DFT results

- CoPt4 (No. 139), -1.6% isotropic strain within the (001) plane: GGA-PBEsol net spin moment 0.55 μ_B/atom
- Hf6AlP2 (No. 72): r2SCAN+rVV10 net spin moment 0.00 μ_B/atom
- TiCo2Rh (No. 123): r²SCAN net spin moment 0.70 μ_B/atom
- FeCl2, two-dimensional structure, parallel-stacked bilayer with Cl directly above non-interfacial Cl: r2SCAN+rVV10 net spin moment 1.33 μ_B/atom
- KLiNbBr6 (No. 15): r2SCAN+rVV10 net spin moment 0.11 μ_B/atom
- Mg32GeSi15 (Im-3m): r2SCANh net spin moment 0.00 μ_B/atom
- BaNiRh2 (No. 160): r²SCAN net spin moment 0.00 μ_B/atom
- KZnPuO5 (C2/c): r²SCAN net spin moment 0.00 μ_B/atom
- NiPd (No. 12): r²SCAN net spin moment 0.57 μ_B/atom
- V5PdPt4 (P4/mmm): r²SCAN net spin moment 0.00 μ_B/atom
- MnGa4 (No. 58): WC (remark: not the ground state) net spin moment 0.64 μ_B/atom
- FeSi2 (No. 139): r²SCAN net spin moment 0.61 μ_B/atom
- Sc4TiIn3 (No. 139): r²SCAN net spin moment 0.00 μ_B/atom
- hexagonal MnPtGa (P63/mmc): rVV10 (remark: in its own antiferromagnetic order) net spin moment 0.00 μ_B/atom [observed: saturation moment per atom = 0.8767 μB (Ni2In type, powder, 4 K, VSM magnetometry)]
- Tl2RaGeTe4 (No. 114): r²SCAN net spin moment 0.00 μ_B/atom
- TaVTi2Se8 (P-1): HSE net spin moment 0.17 μ_B/atom
- RbBaZn2F8 (No. 82): r²SCAN net spin moment 0.08 μ_B/atom
- Y6Sc2Al (P42/mnm): r²SCAN net spin moment 0.00 μ_B/atom
- Cr6RhIr5 (Immm): r²SCAN net spin moment 0.00 μ_B/atom
- Zr2TiVS8 (No. 164), at a pressure of 1 GPa: r2SCANh net spin moment 0.08 μ_B/atom
- ZnV3O8 (No. 8): r2SCAN+U net spin moment 0.08 μ_B/atom
- Ag3AsSe4 (No. 121): r²SCAN net spin moment 0.00 μ_B/atom
- Ba3Co2O6 (I4/mmm): OFR2 net spin moment 0.58 μ_B/atom
- CaNiF6 (R-3): r2SCAN+U+rVV10 net spin moment 0.00 μ_B/atom
- Fe2PdSb6 (No. 18): r2SCAN+rVV10 net spin moment 0.00 μ_B/atom
- InCr2S4 (No. 227): r²SCAN net spin moment 0.97 μ_B/atom
- Mn11Ge8 (No. 62): r²SCAN net spin moment 1.72 μ_B/atom [observed: saturation moment per atom = 0.029 μB (Mn11Cr8 type, ferromagnetic state above 150 K)]
- Ba3FeUSe6 (R-3c): r2SCAN+rVV10 net spin moment 0.00 μ_B/atom
- CoNiMn2 (No. 187), using the CoNiPt2 cell parameters: r2SCAN+rVV10 net spin moment 2.53 μ_B/atom
- AgTiVO5 (P21/c): r²SCAN net spin moment 0.00 μ_B/atom
- CrP2Se6 (No. 146): r2SCAN+rVV10 net spin moment 0.22 μ_B/atom
- Mo2SnS6 (No. 164), using the Hf2SnS6 cell parameters: PBEsol+SOC net spin moment 0.00 μ_B/atom